Simulation summary

We ran r2SCAN+rVV10 on RbPtUTe<sub>3</sub> (Cmcm, no. 63) and found that its energy above the convex hull is 43 meV/atom, its energy of cohesion is 4.34 eV/atom, its DOS(E<sub>F</sub>) is 0.37 per eV per atom, its Sommerfeld constant without mass enhancement is 5.16 mJ/(mol K²), its mass per unit volume is 7.81 g/cm^3 and its E<sub>form</sub> (SOC) is -0.916 eV/atom.
When SrCaPd<sub>2</sub>Ga<sub>2</sub> (P-3m1, no. 164) is calculated with r2SCAN, the energy above the convex hull is 48 meV/atom, the energy of cohesion is 3.66 eV/atom, the DOS(E<sub>F</sub>) is 0.60 per eV per atom, the Sommerfeld constant without mass enhancement is 8.40 mJ/(mol K²) and the mass per unit volume is 5.83 g/cm^3.
When Ag<sub>6</sub>RhF<sub>8</sub> (R-3m, no. 166) is calculated with r2SCAN, the energy above the convex hull is 77 meV/atom, the energy of cohesion is 3.20 eV/atom, the DOS(E<sub>F</sub>) is 0.20 per eV per atom, the Sommerfeld constant without mass enhancement is 7.0 mJ/(mol K²) and the mass per unit volume is 7.06 g/cm^3.
When RhPdAl (I4mm, no. 107) is calculated with r2SCAN, the energy above the convex hull is 84 meV/atom, the energy of cohesion is 5.10 eV/atom, the DOS(E<sub>F</sub>) is 0.47 per eV per atom, the Sommerfeld constant without mass enhancement is 3.33 mJ/(mol K²) and the mass per unit volume is 9.39 g/cm^3.
When CrN (chromium nitride) (Pmmn, no. 59) is calculated with r2SCAN, the energy above the convex hull is 284 meV/atom, the energy of cohesion is 4.72 eV/atom, the DOS(E<sub>F</sub>) is 0.39 per eV per atom, the Sommerfeld constant without mass enhancement is 1.82 mJ/(mol K²) and the mass per unit volume is 4.88 g/cm^3. In the lab, CrN (fcc, Fm-3m) shows a density of 6.14 g/cm³. In the lab, CrN (rock-salt, Fm-3m) shows a cohesive energy of 5.15 eV per atom.
When Mg<sub>13</sub>Co (C2/m, no. 12) is calculated with r2SCAN, the energy above the convex hull is 51 meV/atom, the energy of cohesion is 1.88 eV/atom, the DOS(E<sub>F</sub>) is 0.36 per eV per atom, the Sommerfeld constant without mass enhancement is 11.9 mJ/(mol K²) and the mass per unit volume is 2.10 g/cm^3.
We ran r2SCAN+U on CaCo3Rh4O12 (Im-3) and found that its energy above the convex hull is 64 meV/atom, its DOS(E<sub>F</sub>) is 0.49 per eV per atom, its Sommerfeld constant without mass enhancement is 23.0 mJ/(mol K²) and its mass per unit volume is 6.71 g/cm^3.
We ran r2SCAN on Pd<sub>8</sub>CuSi<sub>2</sub> (Immm, no. 71) and found that its energy above the convex hull is 59 meV/atom, its energy of cohesion is 4.59 eV/atom, its DOS(E<sub>F</sub>) is 0.37 per eV per atom, its Sommerfeld constant without mass enhancement is 9.6 mJ/(mol K²) and its mass per unit volume is 10.25 g/cm^3.
When delafossite palladium cobaltate (CoPdO2) is calculated with r2SCAN+U, the energy above the convex hull is 0.0 meV/atom, the DOS(E<sub>F</sub>) is 0.12 per eV per atom, the Sommerfeld constant without mass enhancement is 1.12 mJ/(mol K²) and the mass per unit volume is 7.99 g/cm^3. When CoPdO2 (R-3m) is measured, the Sommerfeld coefficient is 1.28 mJ/(mol K²).
When MgZrRhIr (F-43m, no. 216) is calculated with r2SCAN, the energy above the convex hull is 0.0 meV/atom, the energy of cohesion is 5.85 eV/atom, the DOS(E<sub>F</sub>) is 0.17 per eV per atom, the Sommerfeld constant without mass enhancement is 1.56 mJ/(mol K²), the mass per unit volume is 10.52 g/cm^3 and the E<sub>form</sub> (SOC) is -0.843 eV/atom.
We ran r2SCAN on Mg8Pd2Pt (Immm) and found that its energy above the convex hull is 32 meV/atom, its energy of cohesion is 3.00 eV/atom, its DOS(E<sub>F</sub>) is 0.28 per eV per atom, its Sommerfeld constant without mass enhancement is 7.4 mJ/(mol K²), its mass per unit volume is 4.98 g/cm^3 and its E<sub>form</sub> (SOC) is -0.483 eV/atom.
When BiAsSe (C2/m) is calculated with r2SCAN+rVV10, the energy above the convex hull is 86 meV/atom, the energy of cohesion is 2.94 eV/atom, the DOS(E<sub>F</sub>) is 0.011 per eV per atom, the Sommerfeld constant without mass enhancement is 0.09 mJ/(mol K²), the mass per unit volume is 7.30 g/cm^3 and the E<sub>form</sub> (SOC) is -0.115 eV/atom.
When HfZrZn (Fmmm, no. 69) is calculated with r2SCAN, the energy above the convex hull is 35 meV/atom, the energy of cohesion is 4.69 eV/atom, the DOS(E<sub>F</sub>) is 0.77 per eV per atom, the Sommerfeld constant without mass enhancement is 5.43 mJ/(mol K²), the mass per unit volume is 9.46 g/cm^3 and the E<sub>form</sub> (SOC) is -0.181 eV/atom.
We ran r2SCAN on Ta<sub>8</sub>Rh (I4/mmm, no. 139) and found that its energy above the convex hull is 2 meV/atom, its energy of cohesion is 7.84 eV/atom, its DOS(E<sub>F</sub>) is 0.81 per eV per atom, its Sommerfeld constant without mass enhancement is 17.10 mJ/(mol K²), its mass per unit volume is 16.39 g/cm^3 and its E<sub>form</sub> (SOC) is -0.168 eV/atom.
We ran r2SCAN+rVV10 on Rb<sub>4</sub>La<sub>3</sub>PaTe<sub>8</sub> (R-3m, no. 166) and found that its energy above the convex hull is 13 meV/atom, its energy of cohesion is 4.26 eV/atom, its DOS(E<sub>F</sub>) is 0.34 per eV per atom, its Sommerfeld constant without mass enhancement is 13.0 mJ/(mol K²), its mass per unit volume is 5.24 g/cm^3 and its E<sub>form</sub> (SOC) is -1.574 eV/atom.
When TaNbNi<sub>2</sub>B<sub>2</sub> (Amm2, no. 38) is calculated with r2SCAN, the energy above the convex hull is 29 meV/atom, the energy of cohesion is 6.63 eV/atom, the DOS(E<sub>F</sub>) is 0.37 per eV per atom, the Sommerfeld constant without mass enhancement is 5.22 mJ/(mol K²), the mass per unit volume is 10.36 g/cm^3 and the E<sub>form</sub> (SOC) is -0.618 eV/atom.